formula	symmetry	functional	volume [Å3/atom]	measured
monoclinic F$_{2}$Mg	C2/m	r2SCAN+rVV10	12.7	F2Mg (P42/mnm): volume = 10.88 Å³/atom (diffraction)
cubic ClF$_{3}$Rb$_{4}$	Pm-3m	GGA-PBEsol	26.3	-
half-Heusler BiNiY	-	r²SCAN	22.4	-
monoclinic BrCl$_{5}$Pt$_{3}$	Cm	r2SCAN+rVV10	23.4	-